r²SCAN run on In7N3Sb4 (R3), 2 GPa finished: lowest optical phonon frequency at Γ (imaginary shown as negative) = 45.48 cm⁻¹
r2SCAN+rVV10 run on hexagonal Si3N4(0001) on a CeO2(111) substrate finished: ideal work of separation (W_sep) = 3.10 J/m2, minimum distance across the interface d_min = 1.66 Å, interfacial dipole = 1.57 eV
r²SCAN run on Au4Sn2GeBi (I4/mmm) finished: real part ε_1 of the complex permittivity for 633 nm light = -29, imaginary part of the relative permittivity at 633 nm = 23
r²SCAN run on M'-TmTaO4 finished: rms vibrational amplitude of thulium along a single axis at T = 0 K = 0.029 Å, rms vibrational amplitude of tantalum along a single axis at T = 0 K = 0.026 Å, rms vibrational amplitude of oxygen along a single axis at T = 0 K = 0.053 Å
r²SCAN run on Ag2SiSe3 (P2_1/c), at the lattice parameters of Ag2SiS3 finished: theoretical energy gap = 1.29 eV
r2SCAN+rVV10 run on Tl5BiS4 (C2/m) finished: elastic modulus c11 = 56.5 GPa, elastic modulus c12 = 16.3 GPa, elastic modulus c13 = 11.0 GPa, elastic modulus c22 = 59.2 GPa, elastic modulus c23 = 29.4 GPa, elastic modulus c33 = 35.6 GPa
r2SCAN+rVV10 run on C13H17BO3 (P-1) finished: formation enthalpy = -0.30 eV/atom
r2SCAN+rVV10 shifted to the HSE06 gap run on alpha-S (Fddd) finished: n_a(589 nm) = 2.23, refractive index n along [010] at λ = 589 nm = 2.35, refractive index along the c axis at 589 nm = 2.58; vs measured: refractive index 2.0377 (α, orthorhombic, at 589 nm, orthorhombic), refractive index 2.038 (native sulphur)
r²SCAN run on PdCuAl2 (P4/mmm) finished: imaginary part of the interband dielectric function at 3 eV = 14, imaginary part of the interband dielectric function at 5 eV = 5.7
HSE06 run on 2H-WSe2 (P63/mmc), interstitial Ru finished: E(-/2-) - E_VBM = 1.40 eV, E_CBM - E(-/2-) = 0.12 eV
r²SCAN run on MnNiSb4 (P2/m) finished: Neel temperature = 296 K, mean-field ordering temperature = 359 K, total magnon bandwidth W_mag = 84 meV, max. magnon speed = 32 km/s, lowest magnon velocity = 23 km/s
r²SCAN run on Sr2Rh3Si (R-3m) finished: mean atoms-in-molecules (AIM) charge on Sr = 1.25 e, mean atoms-in-molecules (AIM) charge on Rh = -0.82 e, mean atoms-in-molecules (AIM) charge on Si = -0.04 e
PBEsol+DMFT at 600 K run on mullite-type Bi2Fe4O9 finished: magnetic-ion character at the poorer band edge in DMFT, set to 0 if gapless or if a wide band determines the gap = 6 %
HSE06 run on HgF (I4/mmm) finished: atomic volume = 20.0 Å^3/atom; vs measured: volume 18.25 Å³/atom (diffraction)
r²SCAN run on sapphire (Al2O3), C(Al)–Si(Al) finished: E(3+/2+) - E_VBM = -0.54 eV, E(2+/+) - E_VBM = 3.46 eV, E(+/0) - E_VBM = 3.96 eV, acceptor ionization energy (0/-) = 4.70 eV
PBEsol run on SrIrGaO6 (P312) finished: atomic volume = 13.7 Å^3/atom
r2SCAN+rVV10 run on Cu3TaSe4(110) on a BiGaO3(001) substrate finished: ideal work of separation (W_sep) = 0.712 J/m2, minimum distance across the interface d_min = 1.88 Å, interfacial dipole = 0.0538 eV
r²SCAN run on PrMnSi2 (Cmcm) (remark: 4f moments left out) finished: d ln M/d ln V = 1.23, bulk modulus B = 82.1 GPa
r2SCAN+rVV10 run on RbK3Cl4 (Pm-3m) finished: atomic volume = 31.6 Å^3/atom
PET-OMat-S (machine-learned potential) run on RuNiGaSi (Pmmm) finished: formation enthalpy = -0.35 eV/atom
r²SCAN run on Na2HgS2 (Pbca) finished: E_above_hull = 0.0 meV atom⁻¹, E_coh per atom = 2.63 eV/atom, crystallographic density D_x = 4.17 g/cm^3, E_form (SOC) = -0.939 eV/atom
r²SCAN run on Y3PdO (Cmcm) finished: modulus of elasticity in shear = 34 GPa, tensile modulus = 90 GPa
r²SCAN run on CaSiTeO6 (P312), 600 K finished: median heat-carrier MFP = 20 nm, median group velocity v_g of the heat carriers = 3.7 km/s, median lifetime of the phonons responsible for heat conduction = 4.8 ps
r2SCAN+rVV10 run on Ge5SeS4 (C2/m) finished: atomic volume = 19.9 Å^3/atom
r²SCAN run on MgCO3 (P321), 300 K finished: third- to second-order force ratio F_3/F_2 in percent at classical thermal displacements = 12, % of heat-carrying phonon scattering from 4ph processes = 9, coherence contribution to lattice thermal conductivity in percent = 5
r²SCAN run on YMoRu (Imma), 99Ru Mössbauer spectrum finished: Ru Mössbauer shift δ (w.r.t. Ru metal) = 0.12 mm/s, Mössbauer quadrupole coupling of ruthenium = -0.40 mm/s, principal EFG component V_zz at the Ru site = -5.14 ×10²¹ V/m², η_Q(Ru) = 0.25
r2SCAN+rVV10 run on AuTeBr8 (P-1) finished: elastic modulus c11 = 24.3 GPa, elastic modulus c12 = 9.7 GPa, elastic modulus c13 = 6.1 GPa, elastic modulus c22 = 20.3 GPa, elastic modulus c23 = 10.8 GPa, elastic modulus c33 = 17.4 GPa
r2SCAN+rVV10 run on HgCdSeS (R3m) finished: formation enthalpy = -0.48 eV/atom
r²SCAN run on Zn2TeS (P-4m2) finished: r.m.s. amplitude of thermal vibration of Zn along the c-axis at T = 298 K = 0.114 Å, rms thermal displacement of Zn atoms normal to the c axis at 298 K = 0.116 Å, r.m.s. amplitude of thermal vibration of Te along the c-axis at T = 298 K = 0.097 Å, rms thermal displacement of Te atoms normal to the c axis at 298 K = 0.099 Å, r.m.s. amplitude of thermal vibration of S along the c-axis at T = 298 K = 0.100 Å, rms thermal displacement of S atoms normal to the c axis at 298 K = 0.098 Å
r2SCAN+SOC run on Sc4CoIr2 (R-3m) finished: magnetocrystalline anisotropy constant = 2.15 MJ/m³
r²SCAN run on Cs2MgH4 (I4/mmm) finished: number of electrons in occupied 5p states per Cs atom = 6.0, occupied Cs 5p band center relative to the valence band maximum = -7.94 eV, number of electrons in occupied 1s states per H atom = 1.7, occupied H 1s band center relative to the valence band maximum = -1.20 eV
PET-MAD-S 1.6 (machine-learned potential) run on Ba4AsTe2I (I4/mmm) finished: atomic volume = 42.7 Å^3/atom